Sr3SiH2 (Cmcm); HSE; computed minimum direct energy gap: 0.79 eV; computed Eg^SOC: 0.79 eV
Tl3Sc3NpSe8 (R-3m); HSE; computed minimum direct energy gap: 1.23 eV
Rb2LiCeI6 (Fm-3m); HSE; computed minimum direct energy gap: 4.04 eV
Cs3NaGe2Si2 (Pnma); r2SCANh; computed minimum direct energy gap: 2.08 eV; computed Eg^SOC: 2.08 eV; ρ_calc: 3.45 g cm⁻³
HgAu2GeTe3Se (Cm); HSE; computed minimum direct energy gap: 0.33 eV
C18H24CdN10O6 (P-1); HSE; computed minimum direct energy gap: 4.70 eV; computed Eg^SOC: 4.65 eV
quicklime (Pm-3m); GW (G0W0 from r2SCAN); computed minimum direct energy gap: 5.82 eV; Z factor at the valence band edge: 0.77; quasiparticle weight at the conduction band minimum: 0.83 [lab value: CaO (phase not stated): smallest direct gap = 6.88 eV (2 K, at X)]
Tl2PuO2F4 (C2/m); HSE; computed minimum direct energy gap: 3.27 eV
Rb3HClF (P21/m); HSE; computed minimum direct energy gap: 4.65 eV; computed Eg^SOC: 4.53 eV
CeCu2Cl6 (R3); HSE; computed minimum direct energy gap: 1.75 eV; computed Eg^SOC: 1.52 eV; computed minimum direct band gap with spin-orbit coupling: 1.54 eV
Li2CeNdSe4 (P2/m); r2SCAN+rVV10 (remark: 4f levels left out); computed minimum direct energy gap: 0.61 eV
low-cristobalite aluminium phosphate (C2221); HSE; computed minimum direct energy gap: 7.46 eV; computed Eg^SOC: 7.46 eV [lab value: AlPO4 (phase not stated): optical gap = 8.1 eV]
alpha-strontium metatantalate, on the r2SCAN structure; G0W0 from r2SCAN; computed minimum direct energy gap: 5.33 eV [lab value: band gap = 4.4 eV (orthorhombic)]
LaAgOTe (P4/nmm); GW (G0W0 from r2SCAN); computed minimum direct energy gap: 2.63 eV; Z factor at the valence band edge: 0.79; quasiparticle weight at the conduction band minimum: 0.80; computed Eg^SOC: 2.41 eV; computed minimum direct band gap with spin-orbit coupling: 2.41 eV
BaHfH6 (P2/c); HSE; computed minimum direct energy gap: 3.78 eV; computed Eg^SOC: 3.60 eV; computed minimum direct band gap with spin-orbit coupling: 3.77 eV
brucite magnesium hydroxide; HSE; computed minimum direct energy gap: 6.23 eV
Na2TlCeBr6 (R3); HSE; computed minimum direct energy gap: 4.56 eV
Li2AgPS4 (Pmn21); HSE; computed minimum direct energy gap: 3.74 eV; computed Eg^SOC: 3.65 eV
SmZrF7 (P21/c); HSE (remark: 4f levels left out); computed minimum direct energy gap: 8.63 eV
Rb2HgO2 (I4/mmm); HSE; computed minimum direct energy gap: 3.65 eV; computed Eg^SOC: 3.45 eV
RbSi2BO6 (P212121); HSE; computed minimum direct energy gap: 7.23 eV; computed Eg^SOC: 7.23 eV
TlBaAsS4 (P21/m); r2SCAN+rVV10; computed minimum direct energy gap: 1.88 eV; computed Eg^SOC: 1.85 eV
C16H10Fe4O12S4 (P-1); HSE; computed minimum direct energy gap: 3.29 eV; computed Eg^SOC: 3.29 eV
CaMn2(PO4)2 (C2/c); HSE; computed minimum direct energy gap: 5.03 eV
BaCrF6 (C2/m); r2SCAN+U; computed minimum direct energy gap: 1.07 eV
KPb2InCl6 (R3); HSE; computed minimum direct energy gap: 3.63 eV; computed Eg^SOC: 2.91 eV; computed minimum direct band gap with spin-orbit coupling: 3.18 eV
Sr2B5O9(OH) (P21/c); HSE; computed minimum direct energy gap: 6.62 eV; computed Eg^SOC: 6.60 eV
K2LiCeCl6 (P21/c); HSE; computed minimum direct energy gap: 4.85 eV
BaCeMnN4 (P21/m); HSE; computed minimum direct energy gap: 0.77 eV
zinc arsenide (I41/acd); HSE; computed minimum direct energy gap: 1.00 eV [lab value: band gap = 1.0 eV]
NaCeSe4 (P4/nbm); r2SCAN+rVV10; computed minimum direct energy gap: 0.65 eV
CsFeScS3 (Cmcm); r²SCAN; computed minimum direct energy gap: 0.06 eV